Simulation summary

Cd3As2 in I41/acd / BLYP / average volume per atom 29.2 Å^3/atom; vs experiment: volume = 25.36 Å³/atom (100 K, diffraction)
Fe4GaS8 in F-43m / r²SCAN+rVV10 / shear modulus μ 45 GPa / tensile modulus 111 GPa